{"compound": "Ba₃Mg₄Pd₄", "space_group": "No. 71", "method": "DFT-r2SCAN", "mean Bader atomic volume of barium [Å3]": 27.2, "mean Bader atomic volume of magnesium [Å3]": 9.7, "mean Bader atomic volume of palladium [Å3]": 39.7}
{"compound": "La₂ZnP", "space_group": "No. 63", "method": "r²SCAN+rVV10", "elastic constant C11 [GPa]": 89.9, "elastic constant C12 [GPa]": 31.7, "elastic constant C13 [GPa]": 61.0, "elastic constant C22 [GPa]": 91.0, "elastic constant C23 [GPa]": 38.4, "elastic constant C33 [GPa]": 99.1}
{"compound": "Mg₆Ga₃Si₂Ge", "space_group": "No. 5", "system": "biaxial ε∥ = -2.4%, (001) plane", "method": "DFT-r2SCAN", "electronic density of states near the Fermi level (within about 0.4 eV) [states/eV per atom]": 0.176, "elastic strain energy [meV per atom]": 10.48, "mean in-plane stress σ∥ (positive = tensile) [GPa]": -3.601}
{"compound": "Ta₂Co₂Pd", "space_group": "No. 127", "method": "DFT-r2SCAN", "volume per atom [Å³/atom]": 14.2}
{"compound": "perovskite SmTiO₃", "method": "r²SCAN+U", "effective electron mass in the c direction [m_e]": 1.8, "electron mass parallel to the a-axis [m_e]": 3.4, "electron effective mass along b [m_e]": 3.8}
{"compound": "Mg₃BeSe₄", "space_group": "No. 215", "method": "DFT-PBEsol", "electron effective mass [m_e]": 0.19}
{"compound": "orthorhombic perovskite NdScO₃", "method": "DFT-r2SCAN", "density-of-states mass of conduction electrons [m_e]": 3.1, "Nc at room temperature [cm^-3]": 1.3e+20, "ΔE to next CB [eV]": 0.02, "mh [m_e]": 2.4, "effective hole mass for density of states calculations [m_e]": 4.3, "Nv at room temperature [cm^-3]": 2.3e+20}
{"compound": "shcherbinaite (V₂O₅)", "method": "DFT-HSE06", "theoretical energy band gap [eV]": 3.42, "experiment": "optical gap = 2.31 eV (powder, diffuse reflectance)"}
{"compound": "CdGaON", "space_group": "No. 29", "system": "free carriers (electrons)", "method": "r²SCAN + spin-orbit coupling", "remark": "The undoped crystal's own electrons and holes change the coefficient by 10 μV/K or more up to 10¹⁸ per cm³ at 900 K, and the second set's often at heavier doping and lower temperature too. Those values hang on the gap, and on giving electrons and holes the same relaxation time. r2SCAN usually makes a gap too narrow. HSE06 gives these bands a gap of 1.64 eV", "Seebeck coefficient at room temperature and a carrier concentration of 1e+18 cm⁻³ [uV/K]": -252, "Seebeck coefficient at room temperature and a carrier concentration of 1e+19 cm⁻³ [uV/K]": -95, "Seebeck coefficient at room temperature and a carrier concentration of 1e+20 cm⁻³ [uV/K]": -27}
{"compound": "RuGa₂", "space_group": "No. 70", "system": "substitutional Si impurity at the Ga site (SiGa)", "method": "DD-RSH-CAM", "charge-state transition level (1+/0) referenced to the VBM [eV]": 0.32, "charge-state transition level (1+/0) under the CBM [eV]": 0.00}
{"compound": "spinel Co₃Se₄", "space_group": "No. 227", "system": "double counting: fixed, bands: r2scan, kelvin: 600", "method": "r²SCAN+DMFT at 600 K with no U on the anions and a fixed double counting, paramagnetic", "paramagnetic DMFT band gap [eV]": 0.0, "largest long-time local moment (z component, paramagnetic DMFT) [Bohr magnetons]": 1.16, "largest equal-time local moment ⟨m_z²⟩^(1/2) from dynamical mean-field theory (DMFT) [Bohr magnetons]": 1.73}
{"compound": "PbC₄NH₅S₂", "space_group": "No. 2", "system": "p-type transport", "method": "HSE06 + spin-orbit coupling", "Seebeck coefficient at 600 K and a carrier concentration of 1e+18 cm⁻³ [uV/K]": 677, "Seebeck coefficient at 600 K and a carrier concentration of 1e+19 cm⁻³ [uV/K]": 479, "Seebeck coefficient at 600 K and a carrier concentration of 1e+20 cm⁻³ [uV/K]": 283, "Seebeck coefficient at 600 K and a carrier concentration of 1e+21 cm⁻³ [uV/K]": 97}
{"compound": "Ba₃ZnB₅O₁₀(PO₄)", "space_group": "No. 31", "method": "DFT-r2SCAN", "number of electrons in occupied 5p states per Ba atom": 5.9, "centroid of the occupied Ba 5p PDOS (E_VBM = 0) [eV]": -10.39, "number of electrons in occupied 3d states per Zn atom": 9.9, "centroid of the occupied Zn 3d PDOS (E_VBM = 0) [eV]": -3.55, "number of electrons in occupied 2p states per B atom": 1.1, "centroid of the occupied B 2p PDOS (E_VBM = 0) [eV]": -5.02}
{"compound": "Zr₃Pd₂CuAl₃", "space_group": "No. 189", "method": "DFT-r2SCAN", "interband ε2 at 0.5 eV": 34, "interband ε2 at 0.75 eV": 53, "interband ε2 at 1 eV": 39, "interband ε2 at 1.25 eV": 31, "interband ε2 at 1.5 eV": 35, "interband ε2 at 2 eV": 25}
{"compound": "Pm-3m VTc(110) on I-42d AgGaSe2(101), fit 2", "method": "r²SCAN+rVV10", "smallest cross-interface atomic separation [Å]": 2.41, "interface dipole Δ [eV]": -0.0717}
{"compound": "NaCdAs", "space_group": "No. 62", "system": "Na-on-Cd antisite defect (NaCd), in the growth environment that most promotes this defect", "method": "r²SCAN with HSE06 band edges", "formation energy in the 0 charge state with the Fermi level at the valence band maximum [eV]": 0.22, "formation energy in the -1 charge state with the Fermi level at the valence band maximum [eV]": 0.24}
{"compound": "PbCdUO₆", "space_group": "No. 51", "method": "DFT-r2SCAN", "density ρ [g/cm3]": 8.46, "signed distance to the hull of all other phases (positive above) [meV per atom]": 15, "cohesive energy Ec [eV/atom]": 5.01}
{"compound": "BaAl₄O₇", "space_group": "No. 31", "system": "vacant Ba site (VBa), in the growth environment that most promotes this defect", "method": "r²SCAN with HSE06 band edges", "formation energy in the +2 charge state with the Fermi level at the valence band maximum [eV]": 4.27, "formation energy in the -1 charge state with the Fermi level at the valence band maximum [eV]": 6.09, "formation energy in the -2 charge state with the Fermi level at the valence band maximum [eV]": 8.34}
{"compound": "NaTlS₂", "space_group": "No. 166", "method": "r²SCANh", "magnetic moment [μB/atom]": 0.00}
{"compound": "M-fergusonite LuNbO₄", "system": "substitutional F impurity at the O site (FO), Wyck. 8f, x/a = 0.17, y/b = 0.29, z/c = 0.66", "method": "r²SCAN with HSE06 band edges", "remark": "further charges may be stable", "charge-state transition level (1+/0) referenced to the VBM [eV]": 4.03}
{"compound": "Rh₂UO₆", "space_group": "No. 136", "method": "r²SCAN + spin-orbit coupling", "remark": "The undoped crystal's own electrons and holes change the coefficient by 10 μV/K or more up to 10¹⁹ per cm³ at 600 K and up to 10²⁰ at 900 K, and the second set's often at heavier doping and lower temperature too. Those values hang on the gap, and on giving electrons and holes the same relaxation time. r2SCAN usually makes a gap too narrow. HSE06 gives these bands a gap of 1.96 eV", "Seebeck coefficient S of the undoped material at room temperature [uV/K]": 744, "Seebeck coefficient S of the undoped material at 600 K [uV/K]": 453, "Seebeck coefficient S of the undoped material at 900 K [uV/K]": 337}
{"compound": "Sc₂Al₄WO₁₂", "space_group": "No. 148", "system": "temperature: 300", "method": "DFT-HSE06", "maximum directional lattice thermal conductivity κ_lat at room temperature (BTE with HSE06 force constants) [W/m-K]": 10.74, "directionally averaged lattice thermal conductivity κL of the isotopically pure crystal at room temperature from the HSE06 phonon BTE [W/m-K]": 10.59, "4-phonon scattering normalised by total scattering for heat-transporting modes at room temperature (phonon Boltzmann equation, HSE06 hybrid DFT) [%]": 2.1, "MFP below which phonons contribute 50% of κ_lat at room temperature (HSE06, BTE) [nm]": 73.1, "lattice thermal conductivity along the a axis at room temperature from the Boltzmann transport equation with HSE06 [W/m-K]": 10.47, "HSE06 phonon thermal conductivity in the b direction at room temperature from Boltzmann transport theory [W/m-K]": 10.47}
{"compound": "C₇H₁₆ClNO₄", "space_group": "No. 4", "method": "r²SCAN+rVV10", "Pugh ratio (K/G)": 2.40, "longitudinal acoustic velocity [km/s]": 4.52, "transverse elastic wave velocity vt [km/s]": 2.34, "average elastic wave velocity vm [km/s]": 2.62, "θ_Debye [K]": 389, "κ_min [W/m-K]": 1.3}
{"compound": "Zr6PtSi2", "space_group": "P-62m", "method": "DFT-r2SCAN", "orbital-resolved DOS at EF for Zr 4d (eV⁻¹ per Zr atom)": 1.02, "orbital-resolved DOS at EF for Pt 5d (eV⁻¹ per Pt atom)": 0.21, "orbital-resolved DOS at EF for Si 3p (eV⁻¹ per Si atom)": 0.14}